DFT results

1. CS2 (Cmce): HSE06+BSE binding energy of the lowest Q = 0 exciton 2.994 eV, energy of the lowest optically active exciton 3.367 eV, absorption edge at α = 10 μm⁻¹ 3.334 eV
2. theta-aluminium oxide, +3.6% uniaxial strain parallel to [100]: HSE06+BSE binding energy of the lowest Q = 0 exciton 0.557 eV, energy of the lowest optically active exciton 6.117 eV, refractive index n at 589 nm with electron-hole interaction 1.772; vs observed: unstrained Al2O3 (R-3c): exciton binding 0.13 eV (from a model of the critical points, by vacuum ultraviolet spectroscopy); unstrained Al2O3 (sapphire, R-3c): refractive index 1.768 (single crystal, at 587.6 nm)
3. CI₃F₃Si (C2/m, #12): HSE06+BSE binding energy of the lowest Q = 0 exciton 1.826 eV
4. tetrafluoromethane (Cmc2₁, #36), 2 GPa: HSE06+BSE binding energy of the lowest Q = 0 exciton 3.462 eV, energy of the lowest optically active exciton 9.665 eV, refractive index n at 589 nm with electron-hole interaction 1.379
5. BeCN2 (I-4m2), +1.5% biaxial strain in the (001) plane: HSE06+BSE binding energy of the lowest Q = 0 exciton 1.265 eV, refractive index n at 589 nm with electron-hole interaction 1.995
6. AlB₇N₈ (P3m1, #156), (0001) in-plane biaxial strain of +1%: HSE06+BSE binding energy of the lowest Q = 0 exciton 0.816 eV, energy of the lowest optically active exciton 5.495 eV, refractive index n at 589 nm with electron-hole interaction 2.155
7. SeO2 (Pmc21), +1.5% biaxial strain in the (100) plane: HSE06+BSE binding energy of the lowest Q = 0 exciton 1.366 eV, energy of the lowest optically active exciton 4.179 eV, absorption edge at α = 10 μm⁻¹ 4.009 eV, reflectivity at 589 nm 12.64 %, refractive index n (λ = 589 nm) 2.104; vs observed: unstrained SeO2 (P42/mbc): refractive index 1.76 (at 589 nm)
8. SiH₈ (I4̄m2, #119), 0.5 GPa: G0W0+BSE binding energy of the lowest Q = 0 exciton 2.400 eV, energy of the lowest optically active exciton 8.801 eV, refractive index n at 589 nm with electron-hole interaction 1.522
9. Ag₂CaCl₄ (C2/m, #12): G0W0+BSE binding energy of the lowest Q = 0 exciton 0.908 eV, energy of the lowest optically active exciton 3.628 eV, refractive index n at 589 nm with electron-hole interaction 1.901
10. hafnium dioxide (Pmn2₁, #31), applied [100]–[010] shear of +2.25%: G0W0+BSE binding energy of the lowest Q = 0 exciton 0.582 eV, refractive index n at 589 nm with electron-hole interaction 2.208; vs observed: unstrained HfO2 (phase not stated): refractive index 1.95 (infrared)
11. RbCd₂BO₃Cl₂ (R32, #155): G0W0+BSE binding energy of the lowest Q = 0 exciton 1.161 eV, energy of the lowest optically active exciton 4.457 eV, refractive index n at 589 nm with electron-hole interaction 1.648
12. CsNa₂BiBr₆ (R3, #146), (0001) in-plane biaxial strain of -1.2%: HSE06+BSE binding energy of the lowest Q = 0 exciton 1.200 eV, energy of the lowest optically active exciton 3.379 eV, refractive index n at 589 nm with electron-hole interaction 2.149
13. Ba₂CuO₂F (R3̄m, #166), (0001) in-plane biaxial strain of +2%: HSE06+BSE binding energy of the lowest Q = 0 exciton 1.255 eV, energy of the lowest optically active exciton 2.542 eV
14. scheelite-type lutetium vanadate: HSE06+BSE (remark: doubtful) binding energy of the lowest Q = 0 exciton 0.726 eV, energy of the lowest optically active exciton 3.783 eV, refractive index n at 589 nm with electron-hole interaction 2.373
15. LiTlCl₄ (C2/m, #12), two-dimensional crystal, 1 monolayer: HSE06+BSE binding energy of the lowest Q = 0 exciton 1.966 eV, energy of the lowest optically active exciton 1.898 eV
16. alpha-KrF2 (I4/mmm), at 2 GPa: HSE06+BSE binding energy of the lowest Q = 0 exciton 4.025 eV, energy of the lowest optically active exciton 2.459 eV